{"formula": "KTlZn2Bi2", "sg": "P-3m1", "xc": "r²SCAN", "theoretical bandgap energy [eV]": 0.0}
{"formula": "triclinic SrCa₃N₄H₂", "sg": "P1, No. 1", "xc": "HSE", "theoretical bandgap energy [eV]": 0.0}
{"formula": "orthorhombic HfNb₂TiO₈", "sg": "Imm2, No. 44", "case": "(010)-oriented surface, 10.1 Å thin film", "xc": "HISS", "theoretical bandgap energy [eV]": 0.0}
{"formula": "fluorite-type silica", "experimental value": "SiO2 (amorphous): band gap = 8.8 eV (photoconductivity threshold taken as the gap)", "xc": "GW (G₀W₀@PBEsol)", "theoretical bandgap energy [eV]": 3.6}
{"formula": "monoclinic TlHCl₂", "sg": "P2₁/m, No. 11", "xc": "GGA-PBEsol", "theoretical bandgap energy [eV]": 3.4}
{"formula": "LiAlBr4", "sg": "P-42c", "xc": "HSE", "theoretical bandgap energy [eV]": 5.6}
{"formula": "orthorhombic Eu₂YTaO₇", "sg": "Cmcm, No. 63", "xc": "r²SCAN", "theoretical bandgap energy [eV]": 0.3}
{"formula": "monoclinic C₇H₅P", "sg": "Pc, No. 7", "case": "under 1.5 GPa", "xc": "HISS", "theoretical bandgap energy [eV]": 3.5}
{"formula": "NaAg2HfF8", "sg": "P2/m", "xc": "HSE", "theoretical bandgap energy [eV]": 1.2}
{"formula": "Al2PBi", "sg": "I-42d", "xc": "WC", "theoretical bandgap energy [eV]": 0.9}
{"formula": "monoclinic K₂Mg₂ZnO₄", "sg": "C2/c, No. 15", "xc": "HSE", "theoretical bandgap energy [eV]": 4.1}
{"formula": "tetragonal Pt₂RhIn", "sg": "I4̄m2, No. 119", "xc": "HSE", "theoretical bandgap energy [eV]": 0.0}
{"formula": "triclinic Ag₃Au₄Sn₂", "sg": "P1̄, No. 2", "xc": "r²SCAN", "theoretical bandgap energy [eV]": 0.0}
{"formula": "triclinic KAg₂SbS₃", "sg": "P1̄, No. 2", "xc": "HSE", "theoretical bandgap energy [eV]": 2.6}
{"formula": "rhombohedral silver orthoperiodate", "sg": "R3̄c, No. 167", "experimental value": "band gap = 1.4 eV (optical)", "xc": "r2SCAN0", "theoretical bandgap energy [eV]": 2.1}
{"formula": "La3O3Se", "sg": "R-3", "xc": "HSE", "theoretical bandgap energy [eV]": 0.7}